Calculated properties

orthorhombic Ca2Ge, yttrium replacing calcium, site 4c at 0.15 0.25 0.58, in the growth that favours it most by r2SCAN with HSE06 band edges => formation energy with the Fermi level at midgap 0.02 eV
Al8PAs5Sb2 in R3m by WC => average electron effective mass 0.34 m₀
Ru2Si(001) [Pnma]/PbTiO3(100) [Pm-3m] by r2SCAN+rVV10 => d_min (film–substrate) 1.78 Å, interfacial dipole 0.59 eV
MoZnN2 in P63mc by HSE06 + SOC => intrinsic electron or hole concentration at room temperature 6e+14 cm^-3, intrinsic electron or hole concentration at 600 K 3.2e+17 cm^-3, intrinsic electron or hole concentration at 900 K 3.5e+18 cm^-3
ordered Rb0.5K0.5N3 in I422 by evGW0@r2SCAN => calculated energy band gap 7.40 eV
TiNbSn2Sb2 in P4mm by DFT (r2SCAN) => EFG Vzz (Ti) -3.15 ×10²¹ V/m², Ti-site field-gradient asymmetry parameter 0.00, modulus of the titanium nuclear quadrupole coupling e²Qq/h 18.8 MHz, highest nuclear quadrupole resonance frequency of titanium 4.04 MHz, EFG Vzz (Nb) -7.80 ×10²¹ V/m², Nb-site field-gradient asymmetry parameter 0.00
α-BeCl2 by r2SCAN+D3(BJ) => density ρ 2.049 g/cm³, ⟨dNN⟩ 2.026 Å, b-axis lattice constant 9.684 Å, unit-cell edge length c 5.201 Å, average distance from the Cl site to its 2 nearest neighbors 2.026 Å [experiment: density = 1.9 g/cm³ (orthorhombic, 298 K), a = 5.285, b = 9.807, c = 5.227 Å (diffraction, on the paper's own axes)]
Mn2CaO4 marokite by r2SCAN+U => hole effective mass along the a axis 2.4 m₀, hole eff. mass (b direction) 2.6 m₀, hole effective mass along c 9.8 m₀
ordered Sn0.75Ge0.25S in Pm by rVV10 => heat of formation -0.57 eV/atom
BiGeNbSe6 in P-31m by r2SCAN+rVV10 => calculated energy band gap 0.00 eV
UKCs2S4 in P2/m by r2SCAN+rVV10 shifted to the HSE06 gap => calculated energy difference ΔE (absorption onset minus band gap) 0.35 eV, direct absorption edge (α = 10 μm⁻¹) 3.22 eV, direct absorption coefficient at 589 nm 0.00 per μm, ideal solar cell efficiency for a 0.5 μm thick absorber with direct absorption only 8.5 %
RbCd2Cl5 in Cmcm by r2SCAN+rVV10 => volume per atom 26.1 Å3/atom
AlZn7 in P-6m2 by DFT (r2SCAN) => calculated energy band gap 0.00 eV
C4H12CaO10 in P-1, CB electrons by HSE06 + SOC (remark: The electrons are so heavy that they may hop rather than move in bands, which the calculation assumes) => peak τ-scaled power factor σS²/τ at room temperature 5.4 ×10¹⁰ W/(m K² s), peak τ-scaled power factor σS²/τ at 600 K 7.8 ×10¹⁰ W/(m K² s), peak τ-scaled power factor σS²/τ at 900 K 7.9 ×10¹⁰ W/(m K² s)
Sc2PTe in R3m by DFT (r2SCAN) => interband ε2 at 0.5 eV 0.00, interband ε2 at 0.75 eV 0.06, interband ε2 at 1 eV 2.4, interband ε2 at 1.25 eV 7.0, interband ε2 at 1.5 eV 10, interband ε2 at 2 eV 11
In4AgY5 in P4/mmm by PET-OMat-S (machine-learned potential) => elastic constant C44 42.08 GPa, Poisson's ratio (Voigt–Reuss–Hill average) 0.304, longitudinal sound velocity vl (polycrystalline) 3.797 km s⁻¹, S-wave velocity of the polycrystalline material 2.014 km s⁻¹, Debye temperature from elastic constants 225.8 K
WNa6N4 in P63mc by DFT (r2SCAN) => E_hull 0.0 meV atom⁻¹, atomization energy per atom 3.50 eV/atom, density ρ 3.89 g/cm³, formation energy with SOC -0.445 eV/atom
Ga4FeNaO8 in P2/m by r2SCAN+U => maximum local magnetic moment 3.91 μB, Js 0.00 T, energy by which FM order is favored over the best competing order -146 meV per magnetic atom
Y3IrO in Cmcm, (100) surface, 7.3 Å film by GAM => density of states N(E) averaged over approximately EF ± 0.2 eV 0.712 states/eV per atom
Na3H2F in Immm by DFT (PBEsol) => average electron effective mass 0.52 m₀
In2Mg3S6 in R3 by r2SCAN and r2SCAN+rVV10 => electronic contribution to the dielectric constant 4.50, lattice contribution to the permittivity ε_latt 3.53, refractive index n 2.12, birefringence 0.003, below-bandgap Fresnel reflectance 0.129, electronic contribution to the polarizability 34.4 Å³ per formula unit
Al5Fe2 in P63/mmc by DFT (r2SCAN) => worst-axis ρ0λ 377 ×10⁻¹⁶ Ω m²
Cd(OH)Cl in P63mc by r2SCAN+rVV10 and r2SCAN (remark: signs depend on the cell's orientation) => piezoelectric stress coefficient e15 -0.21 C/m², piezoelectric stress coefficient e31 0.08 C/m², piezoelectric stress coefficient e33 -0.95 C/m²
PuNaCsCl6 in P-31c by r2SCAN+U => Pu magnetic moment 3.86 μB